Crystal	Symmetry	System	observed	Functional	Remark	Result
VMoRh6	P4/mmm	-	-	DFT (r2SCAN)	-	states at the Fermi level 0.61 per eV per atom
CoPt	I41/amd	-	CoPt (L1_0, P4/mmm): saturation moment per atom = 0.95 μB (sample only partially ordered, neutron diffraction)	DFT (r2SCAN)	-	magnetic moment 1.21 μB/atom
Mn4Nb3Ta	P4/mmm, #123	-	-	DFT (r2SCAN)	-	states at the Fermi level per eV per atom of its element (Ta 5d) 0.14; states at the Fermi level per eV per atom of its element (Nb 4d) 0.19; states at the Fermi level per eV per atom of its element (Mn 3d) 0.28
Y12Cu6In	Im-3	-	-	DFT (r2SCAN)	-	plasma frequency 1.58 eV; rms Fermi velocity 2.43 ×10⁵ m/s; resistivity times mean free path 50.3 ×10⁻¹⁶ Ω m²
In2Mg2SrZn2 (11-20) surface	R-3m, #166	film thickness 4.6 Å	-	DFT (PBEsol)	-	work function 3.76 eV
C12H10Cl2HgN2O4	P-1, #2	-	a = 3.83, b = 6.563, c = 14.583 Å (single crystal, 298 K, single-crystal X-ray diffraction, on the paper's own axes)	r2SCAN+D3(BJ)	-	lattice constant a 3.752 Å; lattice constant b 6.471 Å; lattice constant c 14.40 Å; density 2.524 g/cm³; mean distance to the nearest neighbour 1.271 Å
AlO9V3	C2/c, #15	interstitial hydrogen atom (H_i)	-	DD-RSH-CAM	-	transition level above valence band (+1/0) 2.74 eV; transition level below conduction band (+1/0) 3.02 eV
Mo3S6Se2W	P-6m2, #187	-	-	r2SCAN+rVV10	-	mean Bader charge (W) 1.13 e; mean Bader charge (Mo) 1.32 e; mean Bader charge (Se) -0.56 e; mean Bader charge (S) -0.66 e
FrO4Pu	P4/mmm, #123	-	-	r2SCAN shifted to the HSE06 gap	-	refractive index at 589 nm (across c) 2.65; refractive index at 589 nm (along c) 2.14
MgO6Pt3	Cmmm, #65	-	-	DFT (r2SCAN)	-	rms displacement along one axis at 298 K (Mg) 0.090 Å; rms displacement along one axis at 298 K (Pt) 0.050 Å; rms displacement along one axis at 298 K (O) 0.066 Å
BaPt2S3	P4_12_12, #92	negative charge carriers (e⁻)	-	r2SCAN+SOC	The undoped crystal's own electrons and holes change the coefficient by 10 μV/K or more up to 10¹⁸ per cm³ at 900 K, and the second set's often at heavier doping and lower temperature too. Those values hang on the gap, and on giving electrons and holes the same relaxation time. r2SCAN usually makes a gap too narrow	Seebeck coefficient at 900 K (doping 1e+18 per cm³) -709 μV/K; Seebeck coefficient at 900 K (doping 1e+19 per cm³) -552 μV/K; Seebeck coefficient at 900 K (doping 1e+20 per cm³) -353 μV/K; Seebeck coefficient at 900 K (doping 1e+21 per cm³) -153 μV/K
B2GeMgO6	R-3, #148	-	-	AFQMC on cohesion (against r2SCAN)	-	correction by AFQMC to the cohesive energy -0.02 eV per atom
Mn3TaV2	P4/mmm, #123	-	-	DFT (r2SCAN)	-	magnetic moment 0.00 μB/atom
AsB3PSb	P3m1, #156	biaxial ε_∥ = -0.75%, (0001) plane	-	r2SCAN0	-	calculated band gap 1.79 eV
Ag5Br8Li	I-4, #82	-	-	r2SCAN+rVV10	-	colour CIELAB (L*) 30; colour CIELAB (a*) -7; colour CIELAB (b*) -8; colour CIELAB (C*) 11
Cl6Na3Tm	R-3, #148	-	-	r2SCAN+rVV10	-	electron density of states mass 11 m_e; effective density of conduction states at 300 K 9.5e+20 per cm³; distance to the next conduction band 0.01 eV; hole mass 6.3 m_e; hole density of states mass 10 m_e; effective density of valence states at 300 K 8.1e+20 per cm³
C9H16BF4FeN5O3	Cc, #9	-	-	r2SCAN+rVV10	-	electrons per atom (filled shells, F 2p) 5.6; band centre from the valence band top (filled shells, F 2p) -3.98 eV
Fm-3m Ir(100) on I41md NbAs(001)	-	-	-	r2SCAN+rVV10	-	shortest distance across 2.43 Å
Gd2Co7-type Fe7Th2	-	-	-	DFT (r2SCAN)	-	mean Bader basin volume (Th) 21.8 Å³; mean Bader basin volume (Fe) 14.3 Å³
MgInTiS4	Imma	-	-	DFT (r2SCAN)	-	shear modulus 26.0 GPa; Young's modulus 70.1 GPa; Poisson ratio 0.35; density 3.51 g/cm³; hydrostatic bulk modulus 76.2 GPa; universal anisotropy index 1.5
CuO3Ta	C2/m, #12	T/K = 600	-	DFT (r2SCAN)	-	lattice thermal conductivity within one 100 nm grain (a) 1.5 W/(m K); lattice thermal conductivity within one 100 nm grain (b) 1.2 W/(m K); lattice thermal conductivity within one 100 nm grain (c) 1.4 W/(m K)
GaLa4Pt	P2_1/m, #11	-	-	DFT (r2SCAN)	-	formation energy -0.64 eV/atom
GaNi2Si	P4/mmm, #123	-	-	DFT (r2SCAN)	-	width of hyperbolic range 0.00 eV; mean interband ε2 from 800 to 2500 nm 20
single-layer MoSe2 contacted by Au(100)	-	-	-	r2SCAN+rVV10	-	unrelaxed work of separation 0.788 J/m²; spacing 2.726 Å; work function of the contact 5.205 eV; change of vacuum level on adding the sheet -0.644 eV
In0.0625Ga0.9375Sb/AlAs0.1875Sb0.8125 on GaSb(001)	-	-	-	HSE06+SOC	-	electron barrier from the first layer into the second 0.386 eV; hole barrier from the first layer into the second 0.555 eV; calculated first layer's gap 0.499 eV; calculated second layer's gap 1.441 eV
zircon (ZrSiO4)	-	silicon-site aluminum (AlSi)	-	r2SCAN with HSE06 band edges	further charges may be stable	emission width at 300 K (electron capture at charge 0) 0.69 eV
ramsdellite titanium dioxide (100) surface	Pnma, #62	O-terminated, with Ti beneath, from the bulk band edges	TiO2 (rutile, P42/mnm): surface electron affinity = 3.9 eV (approximate)	DFT (r2SCAN)	-	surface electron affinity 5.24 eV
CoP2W	P6_3/mmc, #194	-	-	PBEsol+SOC	-	superconducting gap 0.13 meV; gap spread 64 %; London penetration depth 54 nm; coherence length 500 nm; Sommerfeld coefficient with phonon enhancement 6.5 mJ/(K² mol of formula units); states of both spins at Fermi level 0.48 per eV per atom
melt-quenched amorphous S36Te33Ge31	-	-	-	r2SCAN+rVV10	a learned potential made the glass	electronic dielectric constant 8.82; static dielectric constant 15.9
Zn3Al	P63/mmc	-	-	rMS-RPBEl	-	density of states within about 0.2 eV of the Fermi level 0.288 states/eV per atom
Si2C2H3Cl5	P-1, #2	-	-	r2SCAN+rVV10	-	elastic constant (C24) 3.5 GPa; elastic constant (C25) -3.5 GPa; elastic constant (C26) -1.3 GPa; elastic constant (C34) 2.0 GPa; elastic constant (C35) -0.5 GPa; elastic constant (C36) -1.2 GPa
V7Au	I4/mmm	-	-	DFT (r2SCAN)	-	plasma frequency 3.93 eV; rms Fermi velocity 3.52 ×10⁵ m/s; resistivity times mean free path 11.9 ×10⁻¹⁶ Ω m²; lowest plasma frequency 3.79 eV; highest plasma frequency 3.99 eV; resistivity times mean free path along best axis 11.4 ×10⁻¹⁶ Ω m²